{"formula": "monoclinic Li2LaYTe4", "sg": "P2/m", "xc": "hybrid DFT (HSE06)", "calculated band gap [eV]": 1.56}
{"formula": "monoclinic Ba2SrIn2As4", "sg": "C2/m", "xc": "hybrid DFT (HSE06)", "calculated band gap [eV]": 0.73}
{"formula": "tetragonal Cu2ZnI4", "sg": "I-42m", "xc": "evGW@r²SCAN", "calculated band gap [eV]": 3.47, "lab value": "Cu2ZnI4 (I-42m): band gap 3.1 eV (film, optical absorption)"}
{"formula": "Ta2RuRhGaAl", "sg": "Amm2", "xc": "hybrid DFT (HSE06)", "calculated band gap [eV]": 0.00}